Calculated properties

KRhS2 in C2/m, No. 12 by DFT-HSE06 => bulk modulus 73 GPa
Sc3C2 in R-3c by DFT-r2SCAN => states at the Fermi level 0.60 per eV per atom
WMoSeS3 in Pnma, No. 62 by DFT-r2SCAN => bulk modulus 40 GPa
Ni3PtZn4 in Pmmm, No. 47 by DFT-r2SCAN => interband ε2 (0.5 eV) 27, interband ε2 (0.75 eV) 17, interband ε2 (1 eV) 21, interband ε2 (1.25 eV) 22, interband ε2 (1.5 eV) 20, interband ε2 (2 eV) 16
Zr4TaRu5 in P4/mmm, No. 123 by DFT-r2SCAN => wavelength (dip in reflectance) 580 nm, reflectance (dip in reflectance) 50 %
Ca6YSe8 in Fm-3m, No. 225 by r2SCAN+rVV10 => bulk modulus 46 GPa
iron orthogermanate in Fd-3m, No. 227 by DFT-HSE06 => largest atomic moment 3.49 μB, magnetisation 0.00 T [lab value: ordered moment 3 μB (for Fe, give or take 0.1, in a non-coplanar order with six propagation vectors, by neutron diffraction, on a single crystal)]
Mg7In in Fm-3m, Sn substituting for In, 1 in 8 by DFT-r2SCAN => density of states within about 0.4 eV of the Fermi level 0.378 states/eV per atom